Computed values

r2SCAN+rVV10 shifted to the HSE06 gap predicts that Li3Se8Sm3Zr in R-3m, No. 166 has a static refractive index n(0) of 2.62, an ε_inf of 6.84, a refractive index n (λ = 589 nm) of 2.94, a zero-frequency electronic birefringence Δn(0) of 0.174, a birefringence at 589 nm of 0.296 and a threshold energy for direct absorption of 1 per micrometer of 2.28 eV.
r2SCAN meta-GGA gives aluminium trifluoride (AlF3) in Cmmm, No. 65 a bandgap pressure coefficient α_P of 59.3 meV/GPa, a computed hydrostatic deformation potential of the gap (dE_g/dlnV) of -4.67 eV and a bulk modulus B of 78.7 GPa. Measurements on AlF3 (R-3c) find a bulk modulus of 53.06 GPa (powder, 295 K, diamond-anvil X-ray diffraction).
r2SCAN meta-GGA gives AgMnTi2 in P4/mmm, No. 123 an average Bader volume of Ti of 11.0 Å3, an average Bader volume of Mn of 17.0 Å3 and an average Bader volume of Ag of 21.5 Å3.
r2SCAN+rVV10 shifted to the HSE06 gap gives C12H15Cl2NO4 in P-1, No. 2 a static refractive index n(0) of 1.71, an ε_inf of 2.93, a refractive index n (λ = 589 nm) of 1.74, a zero-frequency electronic birefringence Δn(0) of 0.246, a birefringence at 589 nm of 0.274 and a constringence of 31.
r2SCAN meta-GGA predicts that Rh2Si in Pnma, No. 62 has a volume-normalized absorption cross section of a small nanosphere in water (400–700 nm) of 15 μm²/μm³ and a volume-normalized absorption cross section of a small nanosphere in water (700–1350 nm) of 4.1 μm²/μm³.
r2SCAN meta-GGA predicts that a (001)-oriented surface of cadmium germanium diphosphide chalcopyrite (half a plane of P termination above CdGe) has an outward displacement of the outermost P atoms relative to the slab centre of 0.11 Å.
HSE06 hybrid DFT gives CdO4Zn3 in P-4m2, No. 115 (-1.5% (001) biaxial strain) a computed smallest valence-to-conduction band gap at the same k-point of 1.786 eV, a median of the optical transition energies of 9.328 eV, an E_strain of 1.874 meV atom⁻¹ and a mean in-plane stress (negative in compression) of -1.447 GPa. Measurements on CdO4Zn3 (alloy, P63mc) find a band gap of 2.46 eV (film, near-band-edge luminescence).
r2SCAN meta-GGA gives Ge5SiSn4 in R3m, No. 160 (P = 1 GPa) a lowest zone-centre optic mode frequency (negative when imaginary) of 31.22 cm-1.
r2SCAN meta-GGA predicts that MnN3V2 in Cmcm, No. 63 has a maximum local moment m_max of 3.18 μB, a μ_0M_s of 0.00 T, an absolute spin polarisation at the Fermi level of 0.00 % and an energy by which FM order is favored over the best competing order of -114 meV per magnetic atom.
r2SCAN meta-GGA gives AlBa2O5Y in P2_1/c, No. 14 a mean phonon frequency ⟨ω⟩ for Ba atoms of 99 cm-1, a mean phonon frequency ⟨ω⟩ for Y atoms of 199 cm-1, a mean phonon frequency ⟨ω⟩ for Al atoms of 482 cm-1 and a mean phonon frequency ⟨ω⟩ for O atoms of 374 cm-1.
HSE06 hybrid DFT gives P diffusing interstitially in rhombohedral lanthanum aluminium oxide (q=-1) (remark: r2SCAN's barrier changed by -0.32 eV from the smaller supercell to the larger, so it may not be converged in the cell's size) a migration barrier for 3D percolation of 1.09 eV.
r2SCAN+rVV10 with HSE06 band edges gives the HfSSe/MoSSe vdW heterojunction a conduction band step from the bottom layer to the top layer of -1.11 eV.
DFT (PBEsol) predicts that Mg3ZnO4 in P4/nmm (-1.5% biaxial strain in the (001) plane) has a lowest zone-centre optic mode frequency (negative when imaginary) of 91.31 cm-1, a mean κ_lat (T = 300 K) of 20.61 W/m·K, a lattice thermal conductivity κ_⊥ (normal to c) at room temperature of 23.85 W/m·K, a κ_L along the c axis at room temperature of 14.12 W/m·K and an isotropic average of the lattice thermal conductivity tensor at room temperature in the absence of isotopic disorder of 21.57 W/m·K.
r2SCAN+rVV10 gives Ga4Se7Sn in Pc, No. 7 a C11 of 79.7 GPa, a C12 of 18.5 GPa, a C13 of 12.5 GPa, a C22 of 60.0 GPa, a C23 of 14.6 GPa and a C33 of 65.8 GPa.
rev-vdW-DF2 gives Cs2H4Mg in I4/mmm, No. 139 an average volume per atom of 20 Å3/atom. In experiments on Cs2H4Mg (Pnma), the volume is 23.59 Å³/atom (diffraction).
HSE06 hybrid DFT predicts that YAg16Al7B8O32 in I-4 has an average volume per atom of 11 Å3/atom.
r2SCAN meta-GGA gives CP3Sc8Se4 in R-3m, No. 166 a formation energy from the elements of -1.7 eV atom⁻¹.
r2SCAN+rVV10 gives a (10-10)-oriented surface of HfMoP in P-62m, No. 189 a work function Φ of 4.0 eV.
HSE06 hybrid DFT predicts that chalcopyrite AlAs2Ga in I-42d, No. 122 has an ε_inf of 9.37, a refraction index of 3.06, a birefringence of 0.000, a sub-bandgap reflectance of 0.258 and a clamped-ion polarisability of 16.0 Å³ per formula unit.
DFT (PBEsol) gives GeMn4Pd4 in I4/mmm, No. 139 (remark: not the ground state) a net spin moment of 1.7 μB/atom.
DFT (PBEsol) gives MoSb3W in Cm, No. 8 a formation energy from the elements of 0.1 eV atom⁻¹.
r2SCAN meta-GGA predicts that MnRu4Zr3 in P4/mmm, No. 123 has a C11 of 339 GPa, a C12 of 117 GPa, a C13 of 108 GPa, a C33 of 344 GPa, a C44 of 70.9 GPa and a C66 of 81.7 GPa.
r2SCAN meta-GGA predicts that NbRuTaV in P4mm, No. 99 has an average volume per atom of 16 Å3/atom.
DFT (PBEsol) predicts that SiVZr in P-62m, No. 189 (same cell size and shape as ZrTiSi) has a N(E) within ~0.2 eV of E_F of 1.071 states/eV per atom, a spin polarisation of the electronic states near the Fermi level of 53.71 % and a maximum site-projected spin moment of 0.540 μB.